DFT results

With PBEsol+U+SOC, we obtain for cubic double perovskite Sr₂MnWO₆ a max. atomic spin moment ms of 4.555 μ_B and a largest absolute orbital contribution to an atom's magnetic moment of 0.010 μ_B. Experimentally, Sr2MnWO6 (P21/c) has an ordered moment of 4.54 μB (for Mn, 2.4 K, neutron powder diffraction). With PBEsol, we obtain for monoclinic Mn₂Fe₂PdPt (P2/m, No. 10) (remark: not the ground state; doubtful: two programs disagree under PBEsol) a max. atomic spin moment ms of 3.154 μ_B. With HSE06+D3(BJ), we obtain for CuS2C2O6F6 (P-1) (-1.5% uniaxial strain along [010]) a max. atomic spin moment ms of 0.815 μ_B. With HSE06, we obtain for the hexagonal neptunium(III) chloride (0001) surface (P6₃/m, No. 176) (8.4 Å film) a max. atomic spin moment ms of 3.932 μ_B. Calculations on trigonal KFeO₆Cl (P312, No. 149) with r2SCAN+rVV10 yield a max. atomic spin moment ms of 1.676 μ_B. Calculations on orthorhombic MgV₂O₅ (Cmcm, No. 63) (+1.12% shear strain between [001] and [100]) with HSE06 yield a max. atomic spin moment ms of 1.030 μ_B. Calculations on cubic BaCrF₆ (Fm3̄m, No. 225) (on the lattice of SrCrF6) with HSE12s yield a max. atomic spin moment ms of 2.042 μ_B. Calculations on tetragonal LiMnSb (P4/nmm, No. 129) with PBEsol yield a max. atomic spin moment ms of 3.780 μ_B. Calculations on CuF3 (C2/m) (+1.5% shear strain between [010] and [001]) with LDA (remark: doubtful: a missing or small moment may come from starting with too little spin, or none) yield a max. atomic spin moment ms of 0.000 μ_B. Calculations on tetragonal americium(III) oxychloride (P4/nmm, No. 129) with HSE06 yield a max. atomic spin moment ms of 5.971 μ_B. With HSE06, we obtain for trigonal PbMn₂O₆ (P3̄1m, No. 162) (remark: not the ground state) a max. atomic spin moment ms of 2.701 μ_B. With HSEsol, we obtain for hexagonal Ti₂Nb₃N₅ (P6̄m2, No. 187) a max. atomic spin moment ms of 0.599 μ_B. With B3LYP, we obtain for Cl on the O site in rhombohedral Cs₃MoO₃F₃ (R3, No. 146) (1 in 9) (remark: doubtful: differences from other cells or methods may come from unequal k-meshes, smearings or other settings) a max. atomic spin moment ms of 0.488 μ_B. With HSE06, we obtain for cubic NaBa₂RuO₆ (Fm3̄m, No. 225) a max. atomic spin moment ms of 0.692 μ_B. With AM05, we obtain for rutile NiF2 (P42/mnm) a max. atomic spin moment ms of 1.541 μ_B. In the lab, it shows an ordered moment of 2 μB (tetragonal, for Ni, 23 K). Calculations on trigonal ReMo₂Se₄Te₂ (P3m1, No. 156) with rev-vdW-DF2 (remark: doubtful) yield a max. atomic spin moment ms of 0.341 μ_B.